rubidium potassium tin chloride Rb2KSn2Cl7 [No. 12] by r2SCAN + SOC => valence-band spin-splitting energy 0.00 meV, VB spin-splitting coefficient α 0.00 eV Å, conduction-electron spin splitting 0.00 meV, k-linear conduction-band spin-splitting coefficient 0.00 eV Å
Sr-Mg-Sn compound Sr2MgSn2 [No. 12] by r²SCAN => shear modulus G 27.1 GPa, modulus of elasticity in tension 65.4 GPa, Poisson ratio 0.21, density 4.55 g/cm³, bulk modulus under hydrostatic loading 36.9 GPa, universal anisotropy factor A_U 0.32
AgAu5Al [P4/mmm] by r²SCAN => orbital-resolved DOS at E_F for Ag 4d (eV⁻¹ per Ag atom) 0.041, orbital-resolved DOS at E_F for Au 5d (eV⁻¹ per Au atom) 0.075, orbital-resolved DOS at E_F for Al 3p (eV⁻¹ per Al atom) 0.35
chalcopyrite AlCuS2, point defect Al_S by HSE => (+2/+1) charge transition level above the VBM 0.24 eV, (+2/+1) charge transition level below the CBM 2.92 eV, (+1/0) charge transition level above the VBM 1.38 eV, (+1/0) charge transition level below the CBM 1.78 eV, (0/−1) charge transition level above the VBM 2.27 eV, (0/−1) charge transition level below the CBM 0.89 eV
Tl5Te2Cl [I4/mcm] by r2SCAN+rVV10 => bulk modulus K 26 GPa
yttrium cadmium neptunium oxide YCd2NpO6 [No. 146] by r2SCAN+U => mean atomic volume 14.3 A^3/atom
interface of GaSb0.5As0.5 with Al0.125In0.875As, strained to InP (001) by HSE06 + SOC => CBO (Al0.125In0.875As relative to GaSb0.5As0.5) -0.468 eV, VBO (GaSb0.5As0.5 relative to Al0.125In0.875As) 0.326 eV, theoretical band gap of GaSb0.5As0.5 0.741 eV, theoretical band gap of Al0.125In0.875As 0.600 eV
RbLuO2 [R-3m] by r²SCAN (remark: without LO-TO splitting) => top zone-centre optical mode 498 cm^-1
tantalum oxide Ta2O5 [No. 8], point defect Nb_Ta, Wyckoff site 2a, x = 0.48, y = 0, z = 0.45 by r2SCAN with HSE06 band edges (remark: further charges may be stable) => (0/−1) charge transition level above the VBM 4.12 eV
Ta-Ru-Rh compound TaRu2Rh [No. 123] by r²SCAN => magnitude of e²qQ/h at the Ru site 14.9 MHz, Ru NQR frequency ν_NQR (highest line) 4.42 MHz, V_zz at the Rh nucleus -3.36 ×10²¹ V/m², EFG asymmetry parameter η at the Rh site 0.00
C18H34Ge4S2 [No. 2] by r2SCAN+rVV10 shifted to the HSE06 gap => long-wavelength refractive index 1.76, optical dielectric constant 3.11, real refractive index (589 nm) 1.84, birefringence Δn at long wavelengths 0.257, optical birefringence at 589 nm 0.373, Abbe number V_d 11
Ca2Ir2Si2C [C2/m] by r²SCAN => optical reflectivity R at 450 nm 40 %, optical reflectivity R at 550 nm 41 %, optical reflectivity R at 633 nm 44 %, optical reflectivity R at 650 nm 45 %
Ba-Ga-Sn compound Ba5Ga2Sn [No. 140] by r²SCAN => average Bader volume per Ba atom 36.1 Å3, average Bader volume per Ga atom 42.4 Å3, average Bader volume per Sn atom 65.8 Å3
FeBO3 [No. 62], evaluated at temperature T = 300 K by r2SCAN+U => cubic anharmonicity of the forces at classical thermal amplitudes as a percentage of the harmonic term 13, Γ_4ph as a percentage of Γ_total for heat-carrying phonons 4, percentage of lattice thermal conductivity from wave-like tunnelling 4
lutetium rhodium hydride LuRhH6 [No. 166] by PET-OMat-S (machine-learned potential) => mean atomic volume 7.9 A^3/atom
MgCaSrSbAs [No. 36], point defect O_Sb by r2SCAN+rVV10 with HSE06 band edges => (+1/0) charge transition level above the VBM 1.19 eV, (+1/0) charge transition level below the CBM 0.37 eV, (0/−1) charge transition level above the VBM 1.51 eV, (0/−1) charge transition level below the CBM 0.05 eV
Mn-Co-Ga compound MnCoGa2 [No. 139] by r²SCAN => maximum magnetic moment on an individual atom 3.53 Bohr magnetons, J_s 0.00 T, abs((N_↑ − N_↓)/(N_↑ + N_↓)) at E_F 0.00 %, ferromagnetic stabilization energy relative to the lowest competing magnetic order -36.3 meV per magnetic atom; vs measured: MnCoGa2 (Fm-3m): saturation moment per atom 0.335 μB (5 K, magnetometry)
Ba2Sc2B4O11 [No. 15], evaluated at temperature T = 300 K by r²SCAN => median group velocity of heat-carrying phonons 1.9 km/s
Be5Te3Se2 [No. 119], point defect Co_Be, at (0, 0, 0.2) on a 4e lattice site by r2SCAN with HSE06 band edges (remark: further charges may be stable) => zero-phonon transition energy for hole capture by the q = -1 defect 1.77 eV, reorganisation energy λ for hole capture by a centre of charge -1 0.19 eV, avg. phonon energy (h⁺ capture at q = -1) 44 meV, lower limit of the Huang-Rhys parameter for hole capture at q = -1 4.2, classical nonradiative hole-trapping barrier (defect charge -1 before capture) 3.36 eV, E_em (radiative h⁺ capture, initial charge -1) 1.58 eV
thallium calcium neptunium selenide Tl3Ca2NpSe6 [No. 12] by r2SCAN+rVV10 => maximum integrated spin magnetization within an atomic sphere 2.67 Bohr magnetons
CdBeSe2 [Pna21], at 300 K by r²SCAN => median mean free path (MFP) of heat-conducting phonons 250 nm, median group velocity of heat-carrying phonons 2.1 km/s, median phonon scattering time for heat-carrying modes 93 ps
Sc-Co-Al compound Sc2CoAl [No. 123] by GGA-PBEsol => magnetocrystalline anisotropy energy density (positive for an easy axis) 0.029 MJ/m³, atomic orbital magnetic moment (most magnetic element) 0.036 Bohr magnetons, isotropic Poisson ratio (VRH) 0.282, isotropic aggregate V_P 6.079 km/s, aggregate shear-wave velocity V_S 3.351 km/s, θ_D from the mean sound velocity 433.5 K
potassium calcium uranium telluride K2CaUTe4 [No. 10] by r2SCAN+rVV10 => average Bader volume per K atom 22.5 Å3, average Bader volume per Ca atom 14.9 Å3, average Bader volume per U atom 23.2 Å3, average Bader volume per Te atom 51.3 Å3
C5H9Cl2N3 [P21/c] by r2SCAN+rVV10 shifted to the HSE06 gap => photon energy at which the direct absorption coefficient reaches 1 μm⁻¹ 4.19 eV, theoretical optical absorption onset relative to E_g 0.04 eV, photon energy at which the direct absorption coefficient reaches 10 μm⁻¹ 4.32 eV, optical absorption coefficient for vertical transitions at a wavelength of 589 nm 0.00 per μm, ideal solar cell efficiency for a 0.5 μm thick absorber with direct absorption only 0.0 %